HgInAsSe in R3m / r²SCAN / lowest Γ-point phonon frequency excluding acoustic modes (imaginary reported as negative): 26.07 cm-1 / αV/3 (300 K): 6.354 10⁻⁶/K / overall Grueneisen parameter (T = 300 K): 0.734 / constant-pressure heat capacity at room temperature: 96.48 J/(mol K) / entropy at 298.15 K: 177.00 J/(mol K)
Pd₃La₂Ge₅ in Ibam / r²SCAN / ΔE_hull: 0.0 meV/atom / E_coh per atom: 4.78 eV/atom / density of states at the Fermi energy: 0.36 per eV per atom / γ_bare: 8.5 mJ/(mol K²) / mass per unit volume: 8.15 g/cm³
beryllium diphosphide (BeP2) in C2/c / r²SCAN / phonon contribution to the entropy (T = 50 K): 1.2 J/(mol K) / phonon contribution to the entropy (T = 100 K): 7.8 J/(mol K) / phonon contribution to the entropy (T = 200 K): 27.3 J/(mol K) / phonon contribution to the entropy (T = 298 K): 46.5 J/(mol K) / phonon contribution to the entropy (T = 600 K): 90.3 J/(mol K) / phonon contribution to the entropy (T = 1000 K): 126.3 J/(mol K)
G-phase Ni₁₆Nb₆Ge₇ / r²SCAN / ΔE_hull: 3 meV/atom / E_coh per atom: 5.22 eV/atom / density of states at the Fermi energy: 0.64 per eV per atom / γ_bare: 43.8 mJ/(mol K²) / mass per unit volume: 9.09 g/cm³
TaCr₃Na₃S₈ in C2/m / r²SCAN / ΔE_hull: 41 meV/atom / E_coh per atom: 4.24 eV/atom / density of states at the Fermi energy: 0.13 per eV per atom / γ_bare: 4.5 mJ/(mol K²) / mass per unit volume: 3.88 g/cm³ / spin-orbit-corrected formation energy per atom: -1.219 eV/atom
AlHfMg in Cmcm / PET-MAD, harmonic, on a structure that the potential relaxed and DFT didn't / upper-to-lower edge frequency ratio of the lowest phonon band gap (machine-learning potential, 1 if no gap): 1.03 / zero-point energy from a machine-learned potential: 35.6 meV/atom / vibrational contribution to the entropy at T = 298 K (ML potential): 93.3 J/(mol K)
GaZn₄Au in Imma / r²SCAN / ΔE_hull: 54 meV/atom / E_coh per atom: 2.09 eV/atom / density of states at the Fermi energy: 0.25 per eV per atom / γ_bare: 3.48 mJ/(mol K²) / mass per unit volume: 9.46 g/cm³ / spin-orbit-corrected formation energy per atom: -0.072 eV/atom
Heusler PbPd₂Y in Fm3̄m / r²SCAN / phonon contribution to the entropy (T = 50 K): 44.8 J/(mol K) / phonon contribution to the entropy (T = 100 K): 96.0 J/(mol K) / phonon contribution to the entropy (T = 200 K): 159.6 J/(mol K) / phonon contribution to the entropy (T = 298 K): 198.4 J/(mol K) / phonon contribution to the entropy (T = 600 K): 267.2 J/(mol K) / phonon contribution to the entropy (T = 1000 K): 318.0 J/(mol K)
La₆TeO₁₂ in R3̄ / r²SCAN / CV,m at 50 K: 74 J/(mol K) / CV,m at 100 K: 186 J/(mol K) / CV,m at 200 K: 327 J/(mol K) / CV,m at 298 K: 391 J/(mol K) / CV,m at 600 K: 450 J/(mol K) / CV,m at 1000 K: 466 J/(mol K)
ScHf5Zn6 in Immm / r²SCAN / ΔE_hull: 22 meV/atom / E_coh per atom: 3.98 eV/atom / density of states at the Fermi energy: 0.53 per eV per atom / γ_bare: 15.0 mJ/(mol K²) / mass per unit volume: 10.38 g/cm³ / spin-orbit-corrected formation energy per atom: -0.254 eV/atom
Al₄Ag₄Ba₃ in Cmcm / r²SCAN / ΔE_hull: 15 meV/atom / E_coh per atom: 3.19 eV/atom / density of states at the Fermi energy: 0.37 per eV per atom / γ_bare: 9.6 mJ/(mol K²) / mass per unit volume: 5.43 g/cm³
LaPtSn2 in Immm / r²SCAN / ΔE_hull: 0.0 meV/atom / E_coh per atom: 4.98 eV/atom / density of states at the Fermi energy: 0.38 per eV per atom / γ_bare: 3.56 mJ/(mol K²) / mass per unit volume: 9.51 g/cm³ / spin-orbit-corrected formation energy per atom: -0.939 eV/atom
Ga₂Ta₂Hf in P4/mbm / r²SCAN / ΔE_hull: 70 meV/atom / E_coh per atom: 5.97 eV/atom / density of states at the Fermi energy: 0.52 per eV per atom / γ_bare: 6.05 mJ/(mol K²) / mass per unit volume: 13.13 g/cm³ / spin-orbit-corrected formation energy per atom: -0.380 eV/atom
kotulskite (PdTe) in P63/mmc, -1.5% uniaxial strain along [0001] / PBEsol+DMFT / electronic heat capacity coefficient: 2.724 mJ/(mol K²); vs experiment: PdTe (P63/mmc): Sommerfeld coefficient = 6.3 mJ/(mol K²) (below 10 K, from the heat capacity, on a polycrystal)
Nb₃CaO₈ in Cm / r²SCAN / CV,m at 50 K: 32 J/(mol K) / CV,m at 100 K: 95 J/(mol K) / CV,m at 200 K: 186 J/(mol K) / CV,m at 298 K: 233 J/(mol K) / CV,m at 600 K: 278 J/(mol K) / CV,m at 1000 K: 292 J/(mol K)
amorphous Ni–Zr–Ti (64 at.% Ni, 19 at.% Zr and 17 at.% Ti) / r²SCAN (remark: a learned potential made the glass; some cells are partly ordered) / vibrational entropy at 300 K: 3.91 k_B per atom / zero-point vibrational energy: 32.7 meV/atom
BaPd2Si in P63/mmc / r²SCAN / ΔE_hull: 48 meV/atom / E_coh per atom: 4.43 eV/atom / density of states at the Fermi energy: 0.57 per eV per atom / γ_bare: 5.32 mJ/(mol K²) / mass per unit volume: 6.91 g/cm³
FeLaSi₂ in Cmcm / r²SCAN / ΔE_hull: 3 meV/atom / E_coh per atom: 5.06 eV/atom / density of states at the Fermi energy: 0.39 per eV per atom / γ_bare: 3.68 mJ/(mol K²) / mass per unit volume: 5.60 g/cm³
BiAg₄Sr₂Sb₃ in P4̄m2 / r²SCAN+rVV10 / ΔE_hull: 47 meV/atom / E_coh per atom: 3.23 eV/atom / density of states at the Fermi energy: 0.25 per eV per atom / γ_bare: 5.8 mJ/(mol K²) / mass per unit volume: 7.47 g/cm³ / spin-orbit-corrected formation energy per atom: -0.471 eV/atom
CoNi3Cu3 in I4mm / PBEsol+DMFT / electronic heat capacity coefficient: 96.53 mJ/(mol K²)
Fe₂Cu₁₃Ge₂S₁₆ in P4̄3m / r²SCAN / ΔE_hull: 31 meV/atom / E_coh per atom: 3.87 eV/atom / density of states at the Fermi energy: 0.38 per eV per atom / γ_bare: 29.4 mJ/(mol K²) / mass per unit volume: 4.58 g/cm³; vs experiment: Fe2Cu13Ge2S16 (germanite, cubic, P-43n): density = 4.46 g/cm³ (X-ray density)
FeSi2 in Fm-3m / PBEsol+DMFT / electronic heat capacity coefficient: 9.162 mJ/(mol K²)
ordered Pt₃In₀.₇₅Ga₀.₂₅ in P4/mmm / r²SCAN / ΔE_hull: 8 meV/atom / E_coh per atom: 5.32 eV/atom / density of states at the Fermi energy: 0.76 per eV per atom / γ_bare: 7.20 mJ/(mol K²) / mass per unit volume: 18.02 g/cm³ / spin-orbit-corrected formation energy per atom: -0.406 eV/atom
CoGe2 in Cmce, +5.4% shear strain between [001] and [100] / PBEsol+DMFT / electronic heat capacity coefficient: 3.264 mJ/(mol K²)
CaYAl6 in Pmm2 / r²SCAN / ΔE_hull: 62 meV/atom / E_coh per atom: 3.78 eV/atom / density of states at the Fermi energy: 0.40 per eV per atom / γ_bare: 7.52 mJ/(mol K²) / mass per unit volume: 2.98 g/cm³
Y8In in I4/mmm / r²SCAN / ΔE_hull: 96 meV/atom / E_coh per atom: 4.00 eV/atom / density of states at the Fermi energy: 0.84 per eV per atom / γ_bare: 17.91 mJ/(mol K²) / mass per unit volume: 4.78 g/cm³
ordered CdTe₀.₅Se₀.₅ in I4̄2d / r²SCAN+rVV10 / CV,m at 50 K: 24.4 J/(mol K) / CV,m at 100 K: 39.2 J/(mol K) / CV,m at 200 K: 46.6 J/(mol K) / CV,m at 298 K: 48.4 J/(mol K) / CV,m at 600 K: 49.6 J/(mol K) / CV,m at 1000 K: 49.8 J/(mol K)
tetragonal RuNb / r²SCAN / ΔE_hull: 80 meV/atom / E_coh per atom: 6.59 eV/atom / density of states at the Fermi energy: 1.12 per eV per atom / γ_bare: 5.26 mJ/(mol K²) / mass per unit volume: 10.21 g/cm³
Sc₈Y in I4/mmm / r²SCAN / ΔE_hull: 85 meV/atom / E_coh per atom: 3.95 eV/atom / density of states at the Fermi energy: 0.96 per eV per atom / γ_bare: 20.34 mJ/(mol K²) / mass per unit volume: 3.13 g/cm³
SnAl₂Mn in P6₃/mmc / PBEsol+DMFT / electronic heat capacity coefficient: 8.424 mJ/(mol K²)
Sn₃Pt₂Sc₃ in P6̄2m / r²SCAN / ΔE_hull: 49 meV/atom / E_coh per atom: 5.11 eV/atom / density of states at the Fermi energy: 0.44 per eV per atom / γ_bare: 8.24 mJ/(mol K²) / mass per unit volume: 8.97 g/cm³ / spin-orbit-corrected formation energy per atom: -0.943 eV/atom
VCrNiPt in Pmmm / r²SCAN / ΔE_hull: 52 meV/atom / E_coh per atom: 4.95 eV/atom / density of states at the Fermi energy: 0.74 per eV per atom / γ_bare: 6.96 mJ/(mol K²) / mass per unit volume: 11.36 g/cm³ / spin-orbit-corrected formation energy per atom: -0.328 eV/atom